formula & space group & theory & result & expt. \\
\hline
La6BiO12 & R-3 & r2SCAN & E$_{hull}$ 36 meV atom⁻¹; cohesive energy 6.28 eV/atom; DOS at E$_{F}$ 0.51 per eV per atom; bare Sommerfeld coefficient 23.0 mJ/(mol K²); theoretical density 6.51 g cm⁻³; formation energy per atom including spin-orbit coupling -3.102 eV/atom & - \\
CuPuF$_{5}$ & C2/c, no. 15 & r2SCAN & E$_{hull}$ 76 meV atom⁻¹; cohesive energy 4.75 eV/atom; DOS at E$_{F}$ 0.68 per eV per atom; bare Sommerfeld coefficient 11.27 mJ/(mol K²); theoretical density 6.05 g cm⁻³; formation energy per atom including spin-orbit coupling -3.102 eV/atom & - \\
La$_{2}$Pd$_{5}$Zn$_{3}$ & Ibam, no. 72 & r2SCAN & E$_{hull}$ 54 meV atom⁻¹; cohesive energy 3.98 eV/atom; DOS at E$_{F}$ 0.48 per eV per atom; bare Sommerfeld coefficient 11.2 mJ/(mol K²); theoretical density 8.81 g cm⁻³ & - \\
Ti$_{8}$C$_{3}$As$_{2}$N$_{3}$ & P$\bar{3}$m1, no. 164 & r2SCAN & E$_{hull}$ 69 meV atom⁻¹; cohesive energy 6.35 eV/atom; DOS at E$_{F}$ 0.36 per eV per atom; bare Sommerfeld coefficient 13.6 mJ/(mol K²); theoretical density 5.58 g cm⁻³ & - \\
MnCoZn$_{4}$ & C2/m, no. 12 & r2SCAN & E$_{hull}$ 51 meV atom⁻¹; cohesive energy 2.36 eV/atom; DOS at E$_{F}$ 0.32 per eV per atom; bare Sommerfeld coefficient 4.44 mJ/(mol K²); theoretical density 7.82 g cm⁻³ & - \\
BaCuF$_{6}$ & R$\bar{3}$m, no. 166 & r2SCAN & E$_{hull}$ 37 meV atom⁻¹; cohesive energy 3.83 eV/atom; DOS at E$_{F}$ 0.36 per eV per atom; bare Sommerfeld coefficient 6.80 mJ/(mol K²); theoretical density 4.73 g cm⁻³ & - \\
Sc$_{2}$NbN$_{3}$ & Pnma, no. 62 & r2SCAN & E$_{hull}$ 85 meV atom⁻¹; cohesive energy 6.70 eV/atom; DOS at E$_{F}$ 0.28 per eV per atom; bare Sommerfeld coefficient 3.90 mJ/(mol K²); theoretical density 5.67 g cm⁻³ & - \\
Sc$_{2}$TiMnSi$_{2}$ & P$\bar{4}$m2, no. 115 & r2SCAN & E$_{hull}$ 1 meV atom⁻¹; cohesive energy 4.93 eV/atom; DOS at E$_{F}$ 0.53 per eV per atom; bare Sommerfeld coefficient 7.56 mJ/(mol K²); theoretical density 3.97 g cm⁻³ & - \\
La$_{4}$CoCu$_{3}$ & Pmm2, no. 25 & r2SCAN & E$_{hull}$ 55 meV atom⁻¹; cohesive energy 4.10 eV/atom; DOS at E$_{F}$ 0.82 per eV per atom; bare Sommerfeld coefficient 15.44 mJ/(mol K²); theoretical density 6.83 g cm⁻³ & - \\
AcNiSbH & P3m1, no. 156 & r2SCAN & E$_{hull}$ 0.0 meV atom⁻¹; cohesive energy 4.11 eV/atom; DOS at E$_{F}$ 0.45 per eV per atom; bare Sommerfeld coefficient 4.20 mJ/(mol K²); theoretical density 8.55 g cm⁻³; formation energy per atom including spin-orbit coupling -0.841 eV/atom & - \\
CoIr$_{8}$ & I4/mmm, no. 139 & r2SCAN & E$_{hull}$ 25 meV atom⁻¹; cohesive energy 6.83 eV/atom; DOS at E$_{F}$ 0.93 per eV per atom; bare Sommerfeld coefficient 19.80 mJ/(mol K²); theoretical density 21.18 g cm⁻³; formation energy per atom including spin-orbit coupling 0.018 eV/atom & - \\
Cu$_{2}$CdIn$_{2}$Se$_{5}$ & Cm, no. 8 & r²SCAN+rVV10 & E$_{hull}$ 11 meV atom⁻¹; cohesive energy 3.40 eV/atom; DOS at E$_{F}$ 0.005 per eV per atom; bare Sommerfeld coefficient 0.11 mJ/(mol K²); theoretical density 5.73 g cm⁻³ & - \\
Y$_{2}$RhIr & P4/mmm, no. 123 & r2SCAN & E$_{hull}$ 16 meV atom⁻¹; cohesive energy 6.08 eV/atom; DOS at E$_{F}$ 0.30 per eV per atom; bare Sommerfeld coefficient 2.88 mJ/(mol K²); theoretical density 9.84 g cm⁻³; formation energy per atom including spin-orbit coupling -0.861 eV/atom & - \\
Cs$_{2}$KTl$_{2}$Br$_{7}$ & I4/mmm, no. 139 & r²SCAN+rVV10 & E$_{hull}$ 76 meV atom⁻¹; cohesive energy 2.80 eV/atom; DOS at E$_{F}$ 0.19 per eV per atom; bare Sommerfeld coefficient 5.3 mJ/(mol K²); theoretical density 4.49 g cm⁻³; formation energy per atom including spin-orbit coupling -1.321 eV/atom & - \\
Ga3Ge & Pm-3m & r2SCAN & E$_{hull}$ 248 meV atom⁻¹; cohesive energy 2.85 eV/atom; DOS at E$_{F}$ 0.37 per eV per atom; bare Sommerfeld coefficient 3.52 mJ/(mol K²); theoretical density 6.44 g cm⁻³ & - \\
Sc3Cu2Ag3 & P-62m & r2SCAN & E$_{hull}$ 48 meV atom⁻¹; cohesive energy 3.79 eV/atom; DOS at E$_{F}$ 0.54 per eV per atom; bare Sommerfeld coefficient 10.16 mJ/(mol K²); theoretical density 6.76 g cm⁻³ & - \\
ScZrSnC & P6$_{3}$mc, no. 186 & r2SCAN & E$_{hull}$ 7 meV atom⁻¹; cohesive energy 6.00 eV/atom; DOS at E$_{F}$ 0.25 per eV per atom; bare Sommerfeld coefficient 2.32 mJ/(mol K²); theoretical density 6.11 g cm⁻³; formation energy per atom including spin-orbit coupling -0.850 eV/atom & - \\
CuAuSe$_{4}$ & P2/c, no. 13 & r2SCAN & E$_{hull}$ 0.0 meV atom⁻¹; cohesive energy 3.02 eV/atom; DOS at E$_{F}$ 0.018 per eV per atom; bare Sommerfeld coefficient 0.24 mJ/(mol K²); theoretical density 7.22 g cm⁻³; formation energy per atom including spin-orbit coupling -0.114 eV/atom & - \\
SrIr2 & Fd-3m & r2SCAN & E$_{hull}$ 52 meV atom⁻¹; cohesive energy 5.67 eV/atom; DOS at E$_{F}$ 0.63 per eV per atom; bare Sommerfeld coefficient 4.44 mJ/(mol K²); theoretical density 13.73 g cm⁻³; formation energy per atom including spin-orbit coupling -0.332 eV/atom & Sommerfeld coefficient = 15.51 mJ/(mol K²) (by heat capacity, on a polycrystal) \\
Ni3Au2Zn4 & C2/m & r2SCAN & E$_{hull}$ 66 meV atom⁻¹; cohesive energy 3.13 eV/atom; DOS at E$_{F}$ 0.42 per eV per atom; bare Sommerfeld coefficient 8.91 mJ/(mol K²); theoretical density 11.61 g cm⁻³; formation energy per atom including spin-orbit coupling -0.175 eV/atom & - \\
Ti$_{6}$GaN & R$\bar{3}$, no. 148 & r2SCAN & E$_{hull}$ 66 meV atom⁻¹; cohesive energy 5.14 eV/atom; DOS at E$_{F}$ 0.72 per eV per atom; bare Sommerfeld coefficient 13.60 mJ/(mol K²); theoretical density 5.07 g cm⁻³ & - \\
Y4Co16B3C & P-6m2 & r2SCAN & E$_{hull}$ 84 meV atom⁻¹; cohesive energy 5.10 eV/atom; DOS at E$_{F}$ 0.69 per eV per atom; bare Sommerfeld coefficient 38.9 mJ/(mol K²); theoretical density 7.62 g cm⁻³ & - \\
ZrPdZn & P6$_{3}$/mmc, no. 194 & r2SCAN & E$_{hull}$ 0.0 meV atom⁻¹; cohesive energy 4.35 eV/atom; DOS at E$_{F}$ 0.64 per eV per atom; bare Sommerfeld coefficient 4.53 mJ/(mol K²); theoretical density 8.76 g cm⁻³ & - \\
Pd14GaSn & P4/mmm & r2SCAN & E$_{hull}$ 19 meV atom⁻¹; cohesive energy 4.22 eV/atom; DOS at E$_{F}$ 0.87 per eV per atom; bare Sommerfeld coefficient 33.0 mJ/(mol K²); theoretical density 11.52 g cm⁻³; formation energy per atom including spin-orbit coupling -0.248 eV/atom & - \\